Simulation summary

Hg2ZnTe3 (I-4m2) was studied in PET-OMAD-S (machine-learned potential), where its polycrystalline shear modulus in the Voigt-Reuss-Hill approximation equals 14.86 GPa, its VRH-averaged elastic modulus E equals 40.00 GPa, its c11 equals 66.52 GPa, its c12 equals 24.45 GPa, its c13 equals 37.64 GPa and its c33 equals 56.46 GPa.
Within DFT (PBEsol), fluoroperovskite cesium calcium fluoride is found to have a polycrystalline shear modulus in the Voigt-Reuss-Hill approximation of 29.17 GPa, a VRH-averaged elastic modulus E of 74.01 GPa, a c11 of 107.1 GPa, a c12 of 26.37 GPa and a c44 of 23.42 GPa. Experimentally, CsCaF3 (Pm-3m) has a shear modulus of 30.6 GPa (Voigt average of measured elastic constants), a C11 of 102 GPa, a C12 of 25.3 GPa and a C44 of 25.5 GPa.
Within PET-OMAD-S (machine-learned potential), Ga3BP4 (P-43m) is found to have a polycrystalline shear modulus in the Voigt-Reuss-Hill approximation of 52.92 GPa, a VRH-averaged elastic modulus E of 134.2 GPa, a largest normal-mode wavenumber at the simulation cell's Brillouin-zone center of 580.2 cm⁻¹, an enthalpy of mixing ΔH_mix from the F-43m end members BP and GaP of 123.0 meV per atom, a Poisson's ratio νH in the Hill approximation of 0.268 and an empirical Vickers hardness estimate of 7.991 GPa.
Within DFT (PBEsol), Ca3Bi2 (P-3m1) is found to have a polycrystalline shear modulus in the Voigt-Reuss-Hill approximation of 14.41 GPa, a VRH-averaged elastic modulus E of 37.70 GPa, a c11 of 58.48 GPa, a c12 of 26.71 GPa and a c13 of 27.41 GPa.
YInN2 (P4/mmm) was studied in DFT (PBEsol), where its polycrystalline shear modulus in the Voigt-Reuss-Hill approximation equals 107.8 GPa, its VRH-averaged elastic modulus E equals 265.9 GPa, its c11 equals 321.2 GPa, its c12 equals 79.33 GPa, its c13 equals 99.33 GPa and its c33 equals 300.7 GPa.
rock-salt NaF (Fm-3m) was studied in PET-OMAD-S (machine-learned potential), where its polycrystalline shear modulus in the Voigt-Reuss-Hill approximation equals 31.29 GPa, its VRH-averaged elastic modulus E equals 76.53 GPa, its c11 equals 97.92 GPa, its c12 equals 20.10 GPa, its c44 equals 27.04 GPa and its largest normal-mode wavenumber at the simulation cell's Brillouin-zone center equals 275.3 cm⁻¹. Measurements on it find a shear modulus of 31.4 GPa (298 K, ultrasonic pulse superposition), a Young's modulus of 77 GPa (polycrystal, 298 K), a C11 of 97 GPa (cubic, single crystal, 298 K), a C12 of 24.2 GPa (single crystal) and a C44 of 28 GPa (villiaumite, single crystal, 298 K).
WTiN (R3m) was studied in SevenNet-l3i5 (machine-learned potential), where its polycrystalline shear modulus in the Voigt-Reuss-Hill approximation equals 58.54 GPa, its VRH-averaged elastic modulus E equals 162.2 GPa, its c11 equals 343.5 GPa, its c12 equals 194.8 GPa, its c13 equals 171.4 GPa and its c33 equals 365.2 GPa.
Al7As6Sb (R3m) was studied in PET-OMAD-S (machine-learned potential), where its polycrystalline shear modulus in the Voigt-Reuss-Hill approximation equals 34.26 GPa, its VRH-averaged elastic modulus E equals 87.12 GPa, its c11 equals 113.7 GPa, its c12 equals 40.45 GPa, its c13 equals 34.15 GPa and its c33 equals 126.8 GPa.
Within PET-OMAD-S (machine-learned potential), Ba2Mg4BiAs3 (Cm) is found to have a polycrystalline shear modulus in the Voigt-Reuss-Hill approximation of 28.00 GPa, a VRH-averaged elastic modulus E of 68.62 GPa, a largest normal-mode wavenumber at the simulation cell's Brillouin-zone center of 277.8 cm⁻¹, an enthalpy of mixing ΔH_mix from the P-3m1 end members BaMg2Bi2 and BaMg2As2 of 20.38 meV per atom, a Poisson's ratio νH in the Hill approximation of 0.226 and a longitudinal sound speed in the polycrystalline material of 4.079 km/s.
Within PET-OMAD-S (machine-learned potential), K8TeSe3 (Pm-3m) is found to have a polycrystalline shear modulus in the Voigt-Reuss-Hill approximation of 7.99 GPa, a VRH-averaged elastic modulus E of 20.64 GPa, a largest normal-mode wavenumber at the simulation cell's Brillouin-zone center of 152.0 cm⁻¹, an enthalpy of mixing ΔH_mix from the Fm-3m end members K2Te and K2Se of 5.384 meV per atom, a Poisson's ratio νH in the Hill approximation of 0.291 and a longitudinal sound speed in the polycrystalline material of 3.339 km/s.
Within PET-OMAD-S (machine-learned potential), B2 ruthenium monosilicide is found to have a polycrystalline shear modulus in the Voigt-Reuss-Hill approximation of 113.6 GPa, a VRH-averaged elastic modulus E of 295.8 GPa, a c11 of 455.3 GPa, a c12 of 146.8 GPa, a c44 of 92.36 GPa and a largest normal-mode wavenumber at the simulation cell's Brillouin-zone center of 313.3 cm⁻¹.
wurtzite gallium nitride (P6_3mc) was studied in GFN1-xTB (tight binding), where its polycrystalline shear modulus in the Voigt-Reuss-Hill approximation equals 52.92 GPa, its VRH-averaged elastic modulus E equals 134.4 GPa, its c11 equals 175.6 GPa, its c12 equals 64.42 GPa, its c13 equals 49.41 GPa and its c33 equals 201.2 GPa. Measurements on it find a shear modulus of 121 GPa (wurtzite, single crystal, indentation), a Young's modulus of 290 GPa, a C11 of 373 GPa (wurtzite, 300 K), a C12 of 141 GPa (wurtzite, 300 K), a C13 of 106 GPa (single crystal, 300 K) and a C33 of 398 GPa (wurtzite).
Within DFT (PBEsol), Na2HgO2 (I4/mmm) (under biaxial strain of -1.5% in the (001) plane) is found to have a polycrystalline shear modulus in the Voigt-Reuss-Hill approximation of 24.95 GPa, a VRH-averaged elastic modulus E of 64.69 GPa, a c11 of 86.15 GPa, a c12 of 25.44 GPa and a c13 of 25.50 GPa.
Within CHGNet 0.3.0+D3(BJ) (machine-learned potential), CsKMnF4 (I4mm) is found to have a polycrystalline shear modulus in the Voigt-Reuss-Hill approximation of 13.97 GPa, a VRH-averaged elastic modulus E of 37.29 GPa, a c11 of 70.68 GPa, a c12 of 23.50 GPa, a c13 of 22.30 GPa and a c33 of 60.82 GPa.
α-beryllium sulfate was studied in DFT (PBEsol), where its polycrystalline shear modulus in the Voigt-Reuss-Hill approximation equals 33.32 GPa, its VRH-averaged elastic modulus E equals 74.03 GPa, its c11 equals 80.99 GPa, its c12 equals -22.36 GPa and its c13 equals 24.91 GPa.
SrCa3Zn2N4 (Amm2) was studied in DFT (PBEsol), where its polycrystalline shear modulus in the Voigt-Reuss-Hill approximation equals 43.58 GPa, its VRH-averaged elastic modulus E equals 111.2 GPa, its largest normal-mode wavenumber at the simulation cell's Brillouin-zone center equals 687.3 cm⁻¹, its enthalpy of mixing ΔH_mix from the I4/mmm end members Ca2ZnN2 and Sr2ZnN2 equals 23.22 meV per atom, its Poisson's ratio νH in the Hill approximation equals 0.276 and its longitudinal sound speed in the polycrystalline material equals 5.954 km/s.